First-principles data

K3Zn4F12 [Im-3m]; r2SCAN; plasma frequency ωp 1.93 eV; √⟨v_F²⟩ 2.46 ×10⁵ m/s; ρλ 32.8 ×10⁻¹⁶ Ω m²
B-type Sc2O3 [C2/m], substitutional S impurity at the O site, 2a site (0, 0, 0), most favorable growth conditions for the defect; r2SCAN with HSE06 band edges (remark: further charges may be stable); ΔHf (EF = E_VBM + Eg/2) 1.80 eV
BiMg2AlO6 [R3], electrons; r2SCAN with spin–orbit coupling; Seebeck coefficient at 300 K and a carrier concentration of 1e+18 cm⁻³ -391 μV/K; Seebeck coefficient at 300 K and a carrier concentration of 1e+19 cm⁻³ -202 μV/K; Seebeck coefficient at 300 K and a carrier concentration of 1e+20 cm⁻³ -65 μV/K
La2PdPt3Sn4 [P-4m2]; r2SCAN; average atomic basin volume of lanthanum from Bader analysis 23.1 Å³; average atomic basin volume of palladium from Bader analysis 21.4 Å³; average atomic basin volume of platinum from Bader analysis 26.2 Å³; average atomic basin volume of tin from Bader analysis 20.3 Å³
V6PtGa5 [Immm]; r2SCAN; NN Pt–Ga separation 2.59 Å; shortest V–V bond length 2.65 Å; NN V–Ga separation 2.66 Å
La2Ni2O5 [C2/c], element: O; r2SCAN+U; surface oxygen vacancy formation energy 3.74 eV
Pb2Zn2Se3Te [Cm]; PBEsol; lowest optical phonon frequency at Γ (imaginary shown as negative) 32.45 cm⁻¹
YBe3As3 [R-3]; r2SCAN shifted to the HSE06 gap; theoretical absorption edge offset above Eg 0.90 eV; optical absorption edge at 10 μm⁻¹ (direct transitions only) 2.14 eV; α_dir(589 nm) 8.3 per μm; ideal solar cell efficiency for a 0.5 μm thick absorber with direct absorption only 10.2 %
MgCrSe2 [P4/mmm]; r2SCAN; mean imaginary part of the interband dielectric function from 800 to 2500 nm 7.6
TiSi2(111) (Fddd) on tetragonal AlInP2(100) [zincblende (110)]; r2SCAN+rVV10; minimum interfacial distance 2.26 Å; potential step due to the interface dipole -0.01 eV
Ba2Sc2O5 [Pbam], at 8 GPa; PBEsol; mean atomic volume 14.3 Å³ per atom
Ra3CeSe7 [Imm2]; r2SCAN+rVV10; energy above hull (E_hull) 8 meV/atom; cohesive energy 4.36 eV/atom; ρ_calc 6.33 g/cc; formation energy per atom including spin-orbit coupling -1.788 eV/atom
Ca2Ni6P5 [I4/mmm]; r2SCAN+rVV10; Wad on Mg(0001) (r²SCAN+rVV10) 2.13 J m-2; r2SCAN+rVV10 wetting ratio with Mg(0001) 1.502
TaSeO5 [P1]; r2SCAN; elastic constant C11 62.1 GPa; elastic constant C12 22.6 GPa; elastic constant C13 10.9 GPa; elastic constant C22 92.6 GPa; elastic constant C23 37.4 GPa; elastic constant C33 102 GPa
BaMgTe2O7 [Ama2]; r2SCAN; vibrational free energy F_vib at T = 50 K 66 meV/atom; vibrational free energy F_vib at T = 100 K 64 meV/atom; vibrational free energy F_vib at T = 200 K 54 meV/atom; vibrational free energy F_vib at T = 298 K 37 meV/atom; vibrational free energy F_vib at T = 600 K -53 meV/atom; vibrational free energy F_vib at T = 1000 K -227 meV/atom
LaPdAuSi2 [I-4m2]; r2SCAN; elastic constant C11 193 GPa; elastic constant C12 65.8 GPa; elastic constant C13 101 GPa; elastic constant C33 200 GPa; elastic constant C44 73.9 GPa; elastic constant C66 45.5 GPa
LuTaO4 [I41/a], substitutional Ti impurity at the Ta site, growth conditions most conducive to defect formation; r2SCAN with HSE06 band edges (remark: further charges may be stable); ΔHf (EF = E_VBM + Eg/2) -0.38 eV
MnFe6Ga6 [Immm]; r2SCAN; Mn 3d PDOS at EF (states/eV/Mn atom) 0.13; Fe 3d PDOS at EF (states/eV/Fe atom) 0.43; Ga 4s PDOS at EF (states/eV/Ga atom) 0.024; Ga 4p PDOS at EF (states/eV/Ga atom) 0.20
RhSi [P21/c]; PBEsol; mean atomic volume 13.0 Å³ per atom [expt.: volume = 13.04 Å³/atom (diffraction)]
CmBO3 [Pnma]; r2SCAN; energy above hull (E_hull) 7 meV/atom; cohesive energy 6.88 eV/atom; ρ_calc 8.74 g/cc; M_tot 0.00 μB per formula unit; formation energy per atom including spin-orbit coupling -3.160 eV/atom
cubic GaN, temperature: 600 K; r2SCAN; 50% quantile of the κL-weighted phonon frequency distribution 161 cm⁻¹; 90% quantile of the κL-weighted phonon frequency distribution 230 cm⁻¹
Cs2H6TeO6Cl2 [P21/c]; r2SCAN; energy above hull (E_hull) 0.0 meV/atom; cohesive energy 3.52 eV/atom; ρ_calc 3.55 g/cc; formation energy per atom including spin-orbit coupling -1.321 eV/atom
PuH2Cl [R-3m]; r2SCAN+rVV10; magnetic moment per atom 0.00 μB per atom
Be2(NH3)B2N2F4 [P3], carriers: holes; HSE06 (remark: or more); largest eigenvalue of the HSE06 hole effective mass tensor 50 m₀